DFT results

Ti2MnNiPt2Ga2 (space group No. 115) was studied in r²SCAN, where its computed band gap equals 0.00 eV. Within r2SCAN+rVV10, AgIBr (space group No. 2) is found to have an elastic stiffness constant C11 of 30.7 GPa, an elastic stiffness constant C12 of 18.8 GPa, an elastic stiffness constant C13 of 15.5 GPa, an elastic stiffness constant C22 of 43.7 GPa, an elastic stiffness constant C23 of 31.0 GPa and an elastic stiffness constant C33 of 38.4 GPa. CaPd2Si2 (space group I4/mmm) was studied in r²SCAN, where its phonon energy at 50% accumulation of the 77 K electrical resistivity equals 12 meV. Ba3In2O6 (space group No. 139) was studied in r²SCAN, where its elastic compliance sum S11 + S12 at 0 K equals 4.82 1/TPa, its s13(0 K) equals -1.78 1/TPa and its s33(0 K) equals 7.77 1/TPa. Within r²SCAN, Mg3Cu8Ge (space group R3m) is found to have a R at λ = 450 nm of 64 %, a R at λ = 550 nm of 69 %, a R at λ = 633 nm of 69 % and a R at λ = 650 nm of 69 %. AgGaSe2 (space group No. 31) was studied in r2SCAN+rVV10, where its volume equals 24.8 Å^3/atom. In the lab, AgGaSe2 (I-42d) shows a volume of 24.26 Å³/atom (diffraction). Within r²SCAN, BaMgO2 (space group No. 152) (evaluated at temperature T = 600 K) is found to have an upper cut-off frequency enclosing 50% of the integrated spectral thermal conductivity κ(ω) for 100 nm grains of 51 cm-1 and an upper cut-off frequency enclosing 90% of the integrated spectral thermal conductivity κ(ω) for 100 nm grains of 356 cm-1. Within HSE06, PbBi12O20 sillenite is found to have a computed band gap of 3.08 eV.